DFT results

r2SCAN+U gives CeMn3Ru4O12 (#204) a V/N of 11 A^3/atom.
r2SCAN+rVV10 predicts that TlAsS2 (#9) has a V/N of 26 A^3/atom. Measurements on TlAsS2 (P21/c) find a volume of 25.65 Å³/atom (diffraction).
r2SCAN+U predicts that Na2NiOsO6 (#14) has a V/N of 11 A^3/atom.
GGA-PBEsol predicts that calcite-type indium borate (#167) has a V/N of 11 A^3/atom. As measured, it has a volume of 10.36 Å³/atom (296 K, diffraction).
r²SCAN predicts that orthorhombic yttrium manganite has a V/N of 11 A^3/atom. Measurements on YMnO3 (P63cm) find a volume of 12.37 Å³/atom (180 K, diffraction).
PET-OMat-S (machine-learned potential) gives cubic perovskite barium ruthenate a V/N of 13 A^3/atom. In the lab, BaRuO3 (R-3m) shows a volume of 13.78 Å³/atom (diffraction).
r²SCAN predicts that LaOsSi (P4/nmm) has a V/N of 22 A^3/atom.
GFN1-xTB (tight binding) gives W3MoSe8 (#25) (ε_[010] = -1.5%, uniaxial) a V/N of 19 A^3/atom.
r²SCAN predicts that BaCu2S2 (#139) has a V/N of 19 A^3/atom. As measured, BaCu2S2 (Pnma) has a volume of 19.51 Å³/atom (diffraction).
HSE06 gives K2ZnSbCl (#194) a V/N of 32 A^3/atom.
GGA-PBEsol predicts that B2 AuZn has a V/N of 15 A^3/atom. Experiment gives it a volume of 15.58 Å³/atom (diffraction).
r²SCAN predicts that HfTi2C3 (#139) has a V/N of 11 A^3/atom.
PET-MAD-S 1.6+D3(BJ) (machine-learned potential) gives gamma-potassium nitrate (under 4 GPa pressure) a V/N of 13 A^3/atom. Measurements on KNO3 (R3m) at ambient pressure find a volume of 15.53 Å³/atom (298 K, diffraction).
GGA-PBEsol predicts that zinc-blende CdTe (F-43m) has a V/N of 34 A^3/atom. Measurements on CdTe (F-43m) find a volume of 34.01 Å³/atom (diffraction).
r2SCAN+rVV10 predicts that Rb2SiI6 (#225) has a V/N of 39 A^3/atom.
GGA-PBEsol predicts that ScGaAl2N4 (P4mm) has a V/N of 9 A^3/atom.
optB86b-vdW predicts that TlIn3Br4 (#25) has a V/N of 32 A^3/atom.
r²SCAN gives CaPtSb2 (P4/nmm) a V/N of 25 A^3/atom.
LDA gives LiCdPS4 (#82) a V/N of 22 A^3/atom.
GGA-PBE predicts that In2Al2AsPSb2 (#25) (ε_[100] = -1.5%, uniaxial) has a V/N of 29 A^3/atom.
LDA predicts that B3 aluminum arsenide (under 6 GPa pressure) has a V/N of 21 A^3/atom. Experiment gives AlAs (F-43m) at ambient pressure a volume of 22.67 Å³/atom (diffraction).
r²SCAN gives HoTaB4 (#191) a V/N of 10 A^3/atom.
PET-OMAD-S (machine-learned potential) gives alpha-quartz silica (under biaxial strain of -1.2% in the (0001) plane) a V/N of 13 A^3/atom. In the lab, unstrained SiO2 (P3121) shows a volume of 12.56 Å³/atom (diffraction).
r²SCAN predicts that NaAgMnTe2 (#156) has a V/N of 28 A^3/atom.